When Ni1 Ti2 (Fd-3m) is measured, the volume is 15.11 Å³/atom (diffraction). Calculations on Ni1 Ti2 [Fd-3m, no. 227] with DFT (LDA) yield an average volume per atom of 14 Å³ per atom.